Calculated properties

AgCoO3 in P-1 by r2SCAN+U => valence-band separation Ev1 − Ev2 0.20 eV
As2FeMgO7 in P21/c by r2SCAN+U => mean Bader atomic volume of magnesium 4.9 Å^3, mean Bader atomic volume of iron 10.9 Å^3, mean Bader atomic volume of arsenic 7.4 Å^3, mean Bader atomic volume of oxygen 14.9 Å^3
ordered CdTe0.5Se0.5 in P-4m2, point defect P_Se by r2SCAN+rVV10, against HSE06's band edges => donor ionization energy ΔED from the conduction band edge 1.35 eV, defect acceptor level above the valence band edge 0.15 eV, min(ET − EV, EC − ET) for the deepest defect level 0.15 eV, defect luminescence band maximum 1.13 eV, classical capture barrier 4.42 eV
BaVAg6 in P4/nmm by DFT-r2SCAN => volume 21 A^3/atom
CuNa5Sb2 in R-3m by LDA (VWN) => calculated band gap Eg 0.4 eV
InGaP2(112) [zincblende (110)]/InGaAs2(112) [zincblende (110)] interface, coincidence cell 2 by r2SCAN+rVV10 with HSE06 band edges (remark: not checked against measurements) => valence-band edge of InGaP2 above that of InGaAs2 -0.51 eV, conduction-band edge of InGaP2 above that of InGaAs2 0.71 eV
MgRhBi2 in P-3m1 by DFT-r2SCAN (remark: metallic, and in good metals electrons carry most of the heat) => bulk/shear modulus ratio 2.73, compressional wave velocity 3.29 km s⁻¹, transverse speed of sound 1.63 km s⁻¹, Debye velocity 1.83 km s⁻¹, Debye temperature θD 189 K, κ_min 0.44 W/(m·K)
HoHO in F-43m, holes by r2SCAN with spin–orbit coupling => largest ratio of power factor to scattering time at 300 K 68 ×10¹⁰ W/(m K² s), largest ratio of power factor to scattering time at 600 K 130 ×10¹⁰ W/(m K² s), largest ratio of power factor to scattering time at 900 K 160 ×10¹⁰ W/(m K² s)
ordered BaMg0.5Zn3.5 in P-4m2 by DFT-r2SCAN => width of the energy range where the principal components of Re ε differ in sign 0.00 eV, mean ε2 over 800–2500 nm (interband only, no Drude term) 34
LiN4ReSr2 in P21/m by DD-r2SCANH with spin-orbit coupling => calculated band gap Eg 3.5 eV
Sr6Y2Al4O15 in C2, at 300 K by DFT-r2SCAN => size of cubic forces relative to harmonic forces in per cent for classical thermal motion 15, 4ph percentage of the scattering rate of heat-carrying modes 24, percentage contribution of tunneling to thermal conductivity 57
AlCr2W in Fm-3m by DFT-r2SCAN => magnetization M 0.8 μB per atom
CaMgO2 (calcium magnesium oxide) in Pmmn by DFT-r2SCAN => CBM effective mass 0.75 mₑ
RuW7 in C2/m by SevenNet-0 (machine-learned potential) => lowest optical phonon frequency at Γ (imaginary shown as negative) 47.32 cm-1
MnPS3 (manganese phosphorus trisulfide) in C2/m by BLYP (remark: it relaxed far from the starting structure) => a 6.207 Å, b 10.749 Å, unit-cell edge length c 12.706 Å, lattice parameter β 101.00 ° [experimental value: a = 6.083, b = 10.534, c = 6.801 Å (powder XRD refinement, on the paper's own axes)]
CuIn2SbSe2 in I-4m2 by HISS => calculated band gap Eg 0.7 eV
ZnBi2TiO6 in R3 by TM => E_form -1.9 eV atom⁻¹
NbNi3Pd2 in Cmmm by DFT-r2SCAN => bulk modulus K 210 GPa
molybdenite (molybdenum disulfide) in P63/mmc, point defect Cl_S by r2SCAN+rVV10 with HSE06 band edges => emission FWHM at 300 K for hole capture in charge state 0 0.24 eV
Fe2CoNi3 in Cmmm, (100) surface, 6.9 Å film by DFT-r2SCAN => magnetization M 1.7 μB per atom
Pt3YZr2 in P4/mmm by DFT-HSE06 => calculated band gap Eg 0.0 eV
ZnSnF6 (zinc hexafluorostannate) in R-3, point defect V_F by r2SCAN with HSE06 band edges => donor level (+/0) above Ev 4.61 eV, donor level (+/0) below Ec 1.75 eV, acceptor level (0/-) above Ev 4.91 eV, acceptor level (0/-) below Ec 1.45 eV
B4CoFeNi6 in Amm2 by PET-OMat-S (machine-learned potential) => Hill shear modulus 99.05 GPa, E_Hill 262.2 GPa, highest zone-center phonon frequency of the computed cell 538.3 cm-1, mixing enthalpy with respect to Fmm2 CoNi3B2 and Fmm2 FeNi3B2 -0.339 meV per atom, polycrystalline Poisson's ratio ν (Hill average) 0.324, isotropic aggregate VP 6.863 km s⁻¹
(10-11)-oriented CuIn4Pt2 surface in R-3m, 11.0 Å film by BEEF-vdW => average DOS within approximately ±0.2 eV of the Fermi level 0.414 states/eV per atom